First-principles data

At the PBEsol+DMFT level, Hf4ZrTi3O4 in Cm (-0.8% biaxial strain in the (010) plane) shows a Sommerfeld coefficient γ of 9.04 mJ/(mol K²).
At the r²SCAN level, Hf4Ga2CN in P-3m1 shows an E_hull of 56 meV atom⁻¹, a cohesive energy (E_coh) of 6.47 eV atom⁻¹, a DOS(E_F) of 0.33 per eV per atom, a γ_bare of 6.24 mJ/(mol K²), a ρ_calc of 11.56 g cm⁻³ and a formation energy with SOC of -1.031 eV atom⁻¹.
At the PET-OMAD-S (machine-learned potential) level, zinc-blende GaAs in F-43m shows an average linear thermal expansion coefficient at room temperature of 6.289 ppm/K, a Grüneisen parameter at room temperature of 0.703, an isobaric heat capacity C_p at room temperature of 46.86 J/(mol K) and an entropy at 298.15 K of 67.66 J/(mol K). In experiments on it, the linear thermal expansion coefficient is 5.73 10⁻⁶/K (295 K), the Grüneisen parameter is 0.75 (high-temperature value, thermal expansion), the heat capacity is 46.2 J/(mol K) (298.15 K, evaluated compilation) and the standard entropy is 64.2 J/(mol K) (zincblende, 298.15 K).
According to r²SCAN, BaAgSi in P213 has an E_hull of 90 meV atom⁻¹, a cohesive energy (E_coh) of 3.54 eV atom⁻¹, a DOS(E_F) of 0.36 per eV per atom, a γ_bare of 2.55 mJ/(mol K²) and a ρ_calc of 5.51 g cm⁻³.
According to r²SCAN, Ni2Ga3 with Pt on 2 of 8 Ni sites has a relative volume change upon formation from the pure elements of -11.56 %, a formation energy of -0.4681 eV/atom and an energy above the convex hull of competing phases of 0.0146 eV/atom.
According to PBEsol+DMFT, LaMn2Al2C in P4/mmm (remark: doubtful: the result may owe much to the strain of another method's geometry) has a Sommerfeld coefficient γ of 43.392 mJ/(mol K²).
According to r2SCAN+U, SrCrF5 in C2/c has an isochoric heat capacity C_V at T = 50 K of 33.6 J/(mol K), an isochoric heat capacity C_V at T = 100 K of 76.3 J/(mol K), an isochoric heat capacity C_V at T = 200 K of 125.3 J/(mol K), an isochoric heat capacity C_V at T = 298 K of 147.0 J/(mol K), an isochoric heat capacity C_V at T = 600 K of 166.6 J/(mol K) and an isochoric heat capacity C_V at T = 1000 K of 171.5 J/(mol K).
At the PBEsol+DMFT level, Pd3InSn2 in P-6m2 shows a Sommerfeld coefficient γ of 5.844 mJ/(mol K²).
According to r²SCAN, Ti2SiP3 in P-4m2 has an E_hull of 112 meV atom⁻¹, a cohesive energy (E_coh) of 4.86 eV atom⁻¹, a DOS(E_F) of 0.26 per eV per atom, a γ_bare of 3.72 mJ/(mol K²) and a ρ_calc of 4.19 g cm⁻³.
At the r²SCAN level, CoIr2 in Cmcm shows an E_hull of 33 meV atom⁻¹, a cohesive energy (E_coh) of 6.29 eV atom⁻¹, a DOS(E_F) of 0.78 per eV per atom, a γ_bare of 5.49 mJ/(mol K²), a ρ_calc of 18.53 g cm⁻³ and a formation energy with SOC of 0.026 eV atom⁻¹.
At the PBEsol+DMFT level, NbWB4 in R3m (1 + 1 superlattice) shows a Sommerfeld coefficient γ of 3.276 mJ/(mol K²).
According to r²SCAN, CrAl6 in Cmcm has an E_hull of 80 meV atom⁻¹, a cohesive energy (E_coh) of 3.61 eV atom⁻¹, a DOS(E_F) of 0.40 per eV per atom, a γ_bare of 6.51 mJ/(mol K²) and a ρ_calc of 3.23 g cm⁻³.
At the r²SCAN level, Ta2S in Pbcm shows a S_vib at 50 K of 8.7 J/(mol K), a S_vib at 100 K of 30.0 J/(mol K), a S_vib at 200 K of 67.2 J/(mol K), a S_vib at 298 K of 93.3 J/(mol K), a S_vib at 600 K of 143.4 J/(mol K) and a S_vib at 1000 K of 180.9 J/(mol K).
According to PBEsol+DMFT, Hf2FeGe in Cmcm has a Sommerfeld coefficient γ of 9.252 mJ/(mol K²).
At the r²SCAN level, Sr2CuH6 in I4/mmm shows an E_hull of 40 meV atom⁻¹, a cohesive energy (E_coh) of 2.81 eV atom⁻¹, a DOS(E_F) of 0.12 per eV per atom, a γ_bare of 2.52 mJ/(mol K²) and a ρ_calc of 4.04 g cm⁻³.
According to r²SCAN, Ti5C4O in Immm has an E_hull of 9 meV atom⁻¹, a cohesive energy (E_coh) of 7.07 eV atom⁻¹, a DOS(E_F) of 0.26 per eV per atom, a γ_bare of 6.1 mJ/(mol K²) and a ρ_calc of 5.01 g cm⁻³.
At the r²SCAN level, NdAsO4 (neodymium arsenate) in I41/a shows a S_vib at 50 K of 6.6 J/(mol K), a S_vib at 100 K of 28.2 J/(mol K), a S_vib at 200 K of 75.0 J/(mol K), a S_vib at 298 K of 114.6 J/(mol K), a S_vib at 600 K of 202.2 J/(mol K) and a S_vib at 1000 K of 273.6 J/(mol K).
At the PBEsol+DMFT level, PbTiH4 in R-3m shows a Sommerfeld coefficient γ of 4.536 mJ/(mol K²).
At the r²SCAN level, ZrCoGa in P-62m shows an isochoric heat capacity C_V at T = 50 K of 16.5 J/(mol K), an isochoric heat capacity C_V at T = 100 K of 45.6 J/(mol K), an isochoric heat capacity C_V at T = 200 K of 65.4 J/(mol K), an isochoric heat capacity C_V at T = 298 K of 70.2 J/(mol K), an isochoric heat capacity C_V at T = 600 K of 73.8 J/(mol K) and an isochoric heat capacity C_V at T = 1000 K of 74.4 J/(mol K).
At the PBEsol+DMFT level, Ag2Ni5 in I4/mmm shows a Sommerfeld coefficient γ of 105.56 mJ/(mol K²).
According to PBEsol+DMFT, BaCuSO6 in P312 has a Sommerfeld coefficient γ of 13.104 mJ/(mol K²).
At the r²SCAN level, La2NiSi3 in P6/mmm shows an E_hull of 0.0 meV atom⁻¹, a cohesive energy (E_coh) of 5.30 eV atom⁻¹, a DOS(E_F) of 0.55 per eV per atom, a γ_bare of 7.80 mJ/(mol K²) and a ρ_calc of 5.53 g cm⁻³.
At the r2SCAN+DMFT at 600 K with a fixed double counting level, W3CrB3 in Cmcm shows a relative DMFT spectral weight of the magnetic ions at the poorer gap edge (taken as 0 for no gap or a gap set by a wide band) of 0.00 % and an electronic heat capacity coefficient by DMFT of 6.51 mJ/(mol K²).
According to r²SCAN, Cs3RbCd2F9 in P-3m1 has an E_hull of 20 meV atom⁻¹, a cohesive energy (E_coh) of 3.45 eV atom⁻¹, a DOS(E_F) of 0.28 per eV per atom, a γ_bare of 9.8 mJ/(mol K²) and a ρ_calc of 4.88 g cm⁻³.
According to PBEsol+DMFT, LaNiAl in P-6m2 has a Sommerfeld coefficient γ of 7.173 mJ/(mol K²). Measurements on LaNiAl (phase not stated) find a Sommerfeld coefficient of 1.899 mJ/(mol K²) (heat capacity).
According to r²SCAN, MnPd8Ge2 in Cm has an E_hull of 58 meV atom⁻¹, a cohesive energy (E_coh) of 4.37 eV atom⁻¹, a DOS(E_F) of 0.41 per eV per atom, a γ_bare of 10.6 mJ/(mol K²) and a ρ_calc of 10.4 g cm⁻³.
At the r²SCAN level, weberite lead antimonate (Pb2Sb2O7) in Ima2 shows a S_vib at 50 K of 33 J/(mol K), a S_vib at 100 K of 87 J/(mol K), a S_vib at 200 K of 187 J/(mol K), a S_vib at 298 K of 266 J/(mol K), a S_vib at 600 K of 434 J/(mol K) and a S_vib at 1000 K of 570 J/(mol K).
According to r²SCAN, YPdSb in P63mc has an E_hull of 56 meV atom⁻¹, a cohesive energy (E_coh) of 4.78 eV atom⁻¹, a DOS(E_F) of 0.07 per eV per atom, a γ_bare of 0.51 mJ/(mol K²), a ρ_calc of 7.80 g cm⁻³ and a formation energy with SOC of -1.185 eV atom⁻¹.
At the r2SCAN+DMFT at 600 K with a fixed double counting level, Ti2GeSi in P21/m shows a relative DMFT spectral weight of the magnetic ions at the poorer gap edge (taken as 0 for no gap or a gap set by a wide band) of 0.00 % and an electronic heat capacity coefficient by DMFT of 2.20 mJ/(mol K²).
At the r2SCAN+rVV10 level, BiInS3 in P21/m shows an isochoric heat capacity C_V at T = 50 K of 40.5 J/(mol K), an isochoric heat capacity C_V at T = 100 K of 78.0 J/(mol K), an isochoric heat capacity C_V at T = 200 K of 108.0 J/(mol K), an isochoric heat capacity C_V at T = 298 K of 116.5 J/(mol K), an isochoric heat capacity C_V at T = 600 K of 122.5 J/(mol K) and an isochoric heat capacity C_V at T = 1000 K of 124.0 J/(mol K).
According to r²SCAN, Ni5CoS8 in F-43m has an E_hull of 18 meV atom⁻¹, a cohesive energy (E_coh) of 4.17 eV atom⁻¹, a DOS(E_F) of 0.34 per eV per atom, a γ_bare of 11.2 mJ/(mol K²) and a ρ_calc of 4.77 g cm⁻³.
According to r²SCAN, R-niobium pentoxide (Nb2O5) has an isochoric heat capacity C_V at T = 50 K of 16.8 J/(mol K), an isochoric heat capacity C_V at T = 100 K of 53.9 J/(mol K), an isochoric heat capacity C_V at T = 200 K of 105.0 J/(mol K), an isochoric heat capacity C_V at T = 298 K of 130.9 J/(mol K), an isochoric heat capacity C_V at T = 600 K of 159.6 J/(mol K) and an isochoric heat capacity C_V at T = 1000 K of 168.7 J/(mol K). Measurements on Nb2O5 (phase not stated) find a heat capacity of 132.1 J/(mol K) (298 K).